[r2SCAN] VFe (space group Pm-3m), (111) surface: work function = 3.9 eV
[r2SCAN+rVV10] MgMnW2O8 (magnesium manganese tungsten oxide) (space group P2, no. 3), SL with (m, n) = (1, 1) (remark: not the ground state): largest spin moment on one atom = 4.228 μB
[RS-DDH] B2Ba2O6Sr (space group C2/m, no. 12), neutral barium-site vacancy (V_Ba), 33-site supercell: calculated widest gap near the Fermi level = 5.073 eV, calculated gap between filled and empty levels = 0.800 eV, net spin moment of the cell = 2 μB, largest spin moment on one atom = 0.302 μB
[r2SCAN] KBiF6 (potassium bismuth fluoride) (space group P312, no. 149) (remark: doubtful: it relaxed to a cell whose proportions differ from the given one's by over 8%; without LO-TO splitting): highest zone-center phonon = 559 cm⁻¹
[r2SCAN] Nb2C (niobium carbide) (space group Pnma, no. 62), 300 K: median speed (heat carriers along the best direction) = 1.8 km/s, median lifetime (heat carriers along the best direction) = 62 ps
[r2SCAN] RbMgAs (rubidium magnesium arsenide) (space group P4/nmm, no. 129): formation energy = -0.8 eV per atom
[HSE06] substitutional Ga on Ge or Si sites at the Si0.5Ge0.5/Si(110) interface, 1.19×10¹⁴ cm⁻² (remark: the alloy is an ordered stand-in): energy relative to the main interface site (in place of Si, in the interior of Si) = 0.29 eV, energy relative to the main interface site (in place of Si, in the second atomic layer of Si0.5Ge0.5) = 0.00 eV, energy relative to the main interface site (in place of Ge, in the second atomic layer of Si0.5Ge0.5) = 0.04 eV, energy relative to the main interface site (in place of Si, in the interior of Si0.5Ge0.5) = -0.04 eV
[HSE06] Si–O glass (33.3 at.% Si and 66.7 at.% O), hafnium atom occupying a silicon site (Hf_Si), mean across sites (remark: this method missed its lab check; a learned potential made the glass; HSE06 spreads holes too much in silica): vertical level above valence band (charge +1 to 0) = 1.71 eV, vertical level below conduction band (charge +1 to 0) = 5.78 eV, vertical level above valence band (charge -1 to 0) = 5.60 eV, vertical level below conduction band (charge -1 to 0) = 1.89 eV
[HSE06] AuSnAs (gold tin arsenide) (space group C2, no. 5): calculated band gap = 0.2 eV
[HSE06] CdZnSe2 (space group P-4m2), Dy on Cd's site (remark: 4f levels left out): transition level above valence band (+1/0) = 1.82 eV, transition level below conduction band (+1/0) = 0.02 eV
[r2SCAN+rVV10] hexagonal molybdenum disulfide (0001)/cubic calcium selenide (100) interface: work of separation = 0.342 J/m², shortest distance across = 3.35 Å, interface dipole = 0.228 eV
[r2SCAN] intermetallic La7Co2Zn2 (space group Cmmm, no. 65): resistivity times mean free path along worst axis = 20.8 ×10⁻¹⁶ Ω m²
[r2SCAN] GaAl8 (space group I4/mmm): reflectance (450 nm) = 91 %, reflectance (550 nm) = 89 %, reflectance (633 nm) = 87 %, reflectance (650 nm) = 87 %
[PBEsol] Rb2ZnTe2 (space group Ibam), As substituting for Te, 1 in 12: net spin moment of the cell = 1 μB, largest spin moment on one atom = 0.364 μB
[HSEsol] MoCr3Al2C2 (molybdenum chromium aluminum carbide) (space group P3m1, no. 156), biaxial ε_∥ = +1%, (10-10) plane: calculated band gap = 0.0 eV
[r2SCAN] Sr3Ru4Ge4 (strontium ruthenium germanide) (space group I-43m, no. 217): volume = 21 Å³ per atom
[r2SCAN] NO5Sc5 (space group C2/m, no. 12): states at the Fermi level = 0.25 per eV per atom
[r2SCAN] CuAuO2 (space group C2/m): elastic constant (C46) = -4.9 GPa
[r2SCAN+rVV10] Ni(C2H8N2)(C2O4) (space group C2/m, no. 12): mean field temperature = 66 K, Curie Weiss temperature = -67 K, magnon bandwidth = 17 meV, fastest magnon speed = 13 km/s
[MACE-MPA-0 (machine-learned potential)] K3ScCl6 (potassium scandium chloride) (space group R-3, no. 148), +1.6% [0001] uniaxial strain: lowest optical phonon at the zone centre (negative if imaginary) = 44.22 cm⁻¹
[r2SCAN] Fe2CuGe2 (iron copper germanide) (space group Pmma, no. 51): mean phonon frequency = 182 cm-1, Debye temperature of the mean phonon frequency = 349 K, widest phonon gap = 0 cm-1, zero point energy = 33.8 meV/atom, isochoric specific heat at 298 K = 0.362 J/(g K); vs lab value: Debye temperature 385 K (orthorhombic Pmma, ceramic, calorimetric, low-temperature specific heat)
[HSE06] wolframite-type O4ScTa, tungsten atom occupying a tantalum lattice site (W_Ta): zero phonon line (hole capture at charge 0) = 3.97 eV, relaxation energy (hole capture at charge 0) = 1.11 eV, mean phonon energy (hole capture at charge 0) = 87 meV, lower bound on the Huang Rhys factor (hole capture at charge 0) = 12.7, classical barrier to nonradiative capture (hole capture at charge 0) = 1.83 eV, emission peak if radiative (hole capture at charge 0) = 2.86 eV
[HSE06] CrV4S8 (chromium vanadium sulfide) (space group P63/mmc, no. 194): calculated band gap = 1.0 eV
[r2SCAN] Tm3Cu4Ge4 (thulium copper germanide) (space group Immm, no. 71): colour CIELAB (L*) = 73, colour CIELAB (a*) = 4, colour CIELAB (b*) = -1, colour CIELAB (C*) = 4